When orthorhombic K2AsP2 in Fmmm is calculated with r2SCAN+rVV10, the volume is 29 Å³ per atom.
We ran r2SCAN on Zr5Ni2 in C2/c and found that its volume is 20 Å³ per atom.
We ran r2SCAN on monoclinic sodium cerium silver sulfide (NaCeAgS3) in P2_1/m and found that its volume is 24 Å³ per atom.
We ran r2SCAN on RuErSr2O6 double perovskite and found that its volume is 14 Å³ per atom. Experiment gives RuErSr2O6 (P21/c) a volume of 13.54 Å³/atom (diffraction).
We ran r2SCAN on orthorhombic lanthanum cobalt germanide (La6Co2Ge) in Immm and found that its volume is 28 Å³ per atom.
We ran MACE-MPA-0+D3(BJ) (machine-learned potential) on hafnium zirconium oxide (HfZrO4) in P2_1/c and found that its volume is 13 Å³ per atom.
We ran SG4 on hexagonal barium gallium silicide (BaGaSi) in P-6m2 and found that its volume is 26 Å³ per atom.
When cubic potassium tantalum ruthenium oxide (K2TaRuO6) in Fm-3m is calculated with TPSS (remark: doubtful), the volume is 12 Å³ per atom.
We ran HSE12s on tetragonal Y-Hg-Ga compound Y3Hg2Ga in P4/mmm and found that its volume is 25 Å³ per atom.
We ran AM05 on monoclinic Zr-V-Co-Cu compound Zr2VCo2Cu in C2/m and found that its volume is 14 Å³ per atom.
When BaF2 in P-62m is calculated with LDA, the volume is 17 Å³ per atom. As measured, BaF2 (Fm-3m) has a volume of 19.86 Å³/atom (diffraction).
We ran PBEsol on monoclinic ZrHf2Te3H6 in Cm and found that its volume is 13 Å³ per atom.
When orthorhombic Ca-Ga compound Ca3Ga5 in Cmcm is calculated with r2SCAN, the volume is 22 Å³ per atom.
When NdS in Fm-3m is calculated with r2SCAN, the volume is 24 Å³ per atom. In the lab, NdS (Fm-3m) shows a volume of 22.92 Å³/atom (diffraction).
When a random mixed crystal of CuB0.125Ga0.875S2 in I-42d is calculated with r2SCAN, the volume is 18 Å³ per atom.
We ran TM on tetragonal Mg-Hf-Ru compound Mg3Hf2Ru in P4/mmm and found that its volume is 20 Å³ per atom.
When hexagonal thulium platinum phosphide (TmPtP) in P-6m2 is calculated with r2SCAN, the volume is 18 Å³ per atom.
We ran r2SCAN on Hf4MoIn3 in P4/mmm and found that its volume is 21 Å³ per atom.
When HfMnAu4 in P4/mmm (at 8 GPa) is calculated with HSE06, the volume is 17 Å³ per atom.
We ran vdW-DF3-opt2 on ZrTiAg2Cu2In2 in P-4m2 and found that its volume is 17 Å³ per atom.
We ran r2SCAN on tetragonal Ru-Rh-In compound RuRhIn2 in P4/mmm and found that its volume is 16 Å³ per atom.
When orthorhombic Mn-Fe-Pt-Ni compound MnFe4Pt3Ni4 in Pmmm is calculated with PBEsol, the volume is 12 Å³ per atom.
We ran vdW-DF2 on hexagonal silver copper sulfide (AgCuS) in P6_3/mmc and found that its volume is 19 Å³ per atom. Experimentally, AgCuS (Pmc21) has a volume of 17.63 Å³/atom (120 K, diffraction).
When rhombohedral Mg2PBr in R-3m is calculated with r2SCAN, the volume is 22 Å³ per atom.